Computed values

Crystal & Symmetry & Case & Theory & Remark & Result & experiment \\
\hline
alpha-PbO2-type SnO2 & - & Sn-site Ga (Ga_Sn), in the growth environment that most promotes this defect & r²SCAN with HSE06 band edges & further charges may be stable & formation energy with Fermi level at valence band top (charge 0) 2.06 eV; formation energy with Fermi level at valence band top (charge -1) 3.43 eV & - \\
monoclinic AgOF2 & C2 & - & r²SCAN+rVV10 & - & field gradient Vzz (Ag) -10.5 ×10²¹ V/m²; field gradient's asymmetry (Ag) 0.50; field gradient Vzz (O) 14.2 ×10²¹ V/m²; field gradient's asymmetry (O) 0.07; quadrupole coupling size (O) 8.81 MHz; highest NQR line (O) 2.64 MHz & - \\
monoclinic Pd6MgLiSr6 & C2/m & - & optB88-vdW & doubtful: it includes the strain energy of another functional's geometry & formation energy -0.59 eV/atom & - \\
monoclinic PtNiNb & C2/c & +3% (001) biaxial strain & DFT (PBEsol) & - & volume 14.7 Å³/atom & - \\
andalusite-type Al2GeO5 & - & free holes & HSE06 + SOC & - & Seebeck coefficient at 600 K (doping 1e+18 per cm³) 747 μV/K; Seebeck coefficient at 600 K (doping 1e+19 per cm³) 548 μV/K; Seebeck coefficient at 600 K (doping 1e+20 per cm³) 351 μV/K; Seebeck coefficient at 600 K (doping 1e+21 per cm³) 162 μV/K & - \\
Y3InO6 & Ia-3 & - & HSE06 hybrid DFT & - & calculated band gap 3.99 eV & Y1.5In0.5O3 (alloy, Ia-3): band gap 4.7 eV (film, UV-vis transmission) \\
Rh3Zn2Ge & Cmmm & - & r2SCAN meta-GGA & - & volume 13.4 Å³/atom & - \\
monoclinic U2CeNa3Se6 & C2/m & - & HSE06 hybrid DFT & - & calculated band gap 0.85 eV & - \\
orthorhombic Co2Sc3Si3 & Cmcm & - & r2SCAN meta-GGA & - & highest phonon frequency 414 cm-1; mean phonon frequency 245 cm-1; Debye temperature of the mean phonon frequency 471 K; widest phonon gap 29 cm-1; zero point energy 45.6 meV/atom; isochoric specific heat at 298 K 0.522 J/(g K) & - \\
monoclinic FeSi & C2/m & - & r2SCAN meta-GGA & - & Neel temperature 924 K; mean field temperature 1220 K; Curie Weiss temperature 543 K; magnon bandwidth 731 meV; fastest magnon speed 70 km/s; slowest magnon speed 59 km/s & FeSi (P213): Curie-Weiss temperature -107 K (fit above 443 K) \\
IrAl2 & P-62m & - & HSE06 hybrid DFT & without LO-TO splitting & highest zone-center phonon 445 cm-1 & - \\
orthorhombic Sn2InS3 & Immm & - & r2SCAN meta-GGA & - & permittivity at 633 nm (ε1) 12; permittivity at 633 nm (ε2) 17 & - \\
tetragonal CoFe3 & I4/mmm & - & r2SCAN meta-GGA & - & magnetisation 2.49 T; spin polarisation at Fermi level -33 % & CoFe3 (phase not stated): saturation magnetisation 2.504 T (298 K) \\
rhombohedral Ga4CdAs4S & R3m & constrained to the ZnGa4As4S lattice & SCAN0 & - & calculated smallest direct gap 2.435 eV & - \\
rhombohedral Be2Cs3F8 & R-3m & - & r2SCAN meta-GGA & - & calculated band gap 0.00 eV & - \\
AlTi2C MAX phase & - & dilute Pd dopant & r2SCAN meta-GGA & it replaces Al; with a chemical potential of -0.83 eV for the replaced atom & heat of solution from its element -0.28 eV & - \\